Calculated properties

Task: estimate the PET-OMAD-S (machine-learned potential) result for 3R-CuInO₂.
Answer: B0 132 GPa

Task: estimate the r2SCAN+rVV10 result for NaTlI (Cmcm).
Answer: atomic volume 32.6 Å^3/atom

Task: estimate the AM05 result for half-Heusler TiCoSb (at a pressure of 8 GPa).
Answer: calculated VBM–CBM gap 1.21 eV

Task: estimate the r²SCAN result for Ba2CuPdO4 (P21/m).
Answer: ΔHf -1.81 eV per atom

Q: What does r²SCAN give for RbLiSiF₆ (P6₃mc, No. 186)?
A: The ΔHf is -3.36 eV per atom.

Task: estimate the GGA-PBEsol result for a neutral P antisite on the Ga site (P(Ga)) (next to 1 As and 3 P) in In₂Ga₃P₂As₃ (Cm, No. 8) (supercell of 30 atoms).
Answer: average outward displacement of the defect's nearest neighbors 0.004 Å and largest atomic shift in the host crystal 0.094 Å

Q: What does GGA-PBEsol give for Sc3In (Pm-3m)?
A: The atomic volume is 22.2 Å^3/atom.
Experiment gives Sc3In (P63/mmc) a volume of 23.13 Å³/atom (diffraction).

Q: What does GGA-PBE give for Ta3Ni5 (P4/mmm)?
A: The ΔHf is -0.27 eV per atom.